Computed values

compound & symmetry & case & functional & bulk modulus [GPa] & experimental value \\
\hline
GaBP$_2$ & P$\bar{4}$m2 & - & PBEsol & 118 & - \\
LiNbO3-type MgTiO$_3$ & - & - & PBE & 156 & MgTiO3 (R-3): bulk modulus = 161 GPa (single crystal, high-pressure single-crystal X-ray diffraction) \\
SnGeSSe & R3m & - & PET-OMat-S (machine-learned potential) & 34 & - \\
InAlPSb & P3m1 & - & PET-OMAD-S (machine-learned potential) & 56 & - \\
Cs$_2$In$_3$ & I4/mmm & - & r²SCAN+rVV10 & 20 & - \\
LaIrGe & Pnma & without spin polarization & r2SCAN & 112 & - \\
CdMgSSe & P3m1 & - & PBEsol & 54 & - \\
YNi$_2$Si$_2$ & I4/mmm & - & PET-OMAD-S (machine-learned potential) & 138 & - \\
B1 LiCl & - & - & PBE & 32 & bulk modulus = 29.9 GPa (ultrasonic) \\
CoSbS & P2$_1$3 & - & PBE & 116 & - \\
α-Li$_2$O & - & - & PBE & 80 & bulk modulus = 82 GPa (300 K, from elastic constants by inelastic neutron scattering) \\
BaCdSb2 & I4/mmm & no spin & r2SCAN & 38 & - \\
fcc Al & - & - & PBE & 79 & bulk modulus = 72 GPa (298 K) \\
NiBe3 & P4/mmm & - & r2SCAN & 161 & - \\
TiMo$_3$ & P4/mmm & - & PBEsol & 231 & - \\
Li2YbPb & Fm-3m & - & r2SCAN & 34 & - \\